First-principles data

metacinnabar (HgS), (001) biaxial strain, ε = +0.75% / MACE-MPA-0 (machine-learned potential) / volume per atom 27.2 Å3/atom [experimental value: unstrained HgS (F-43m): volume 25.05 Å³/atom (diffraction)]
Ga3ScN4 (space group No. 8), Va_Sc / r2SCAN with HSE06 band edges (remark: further charges may be stable) / (-/0) CTL above the VBM 1.83 eV / (-/0) CTL below the CBM 1.56 eV / (2-/-) CTL above the VBM 2.20 eV / (2-/-) CTL below the CBM 1.19 eV / (3-/2-) CTL above the VBM 2.54 eV / (3-/2-) CTL below the CBM 0.85 eV
Sc2OSe2 (space group No. 12), evaluated at temperature T = 300 K / DFT (r2SCAN) / lattice thermal conductivity along the a axis within a single 100 nm grain 3.3 W/mK / κ_L along b in a single 100 nm grain 7.4 W/mK / intragranular κ_lat along the c axis (grain size 100 nm) 2.3 W/mK
CuLa3SiSe7 (space group No. 173), Cu_La, defect formation energy minimized over growth conditions / r2SCAN+rVV10 with HSE06 band edges / defect formation energy at the valence band maximum (q = -1) 2.56 eV / defect formation energy at the valence band maximum (q = -2) 3.37 eV
pyrochlore Ti2Tb2O7, (331) surface plane / DFT (r2SCAN) / E_surf 1.23 J/m²
SiSeS (space group Pmmn), (001) surface / r2SCAN+rVV10 / surface IP 5.02 eV
Si2O3Te (space group P21), (011) surface / r2SCAN+rVV10 / E_surf 1.18 J/m²
NaSiON (space group No. 29) / DFT (r2SCAN) / zz component of the Na electric-field-gradient tensor in its principal axis system -0.74 ×10²¹ V/m² / quadrupole asymmetry parameter for sodium 0.90 / absolute value of the nuclear quadrupole coupling constant of sodium 1.87 MHz / maximum sodium nuclear quadrupole resonance (NQR) frequency 1.05 MHz / zz component of the Si electric-field-gradient tensor in its principal axis system -2.46 ×10²¹ V/m² / quadrupole asymmetry parameter for silicon 0.31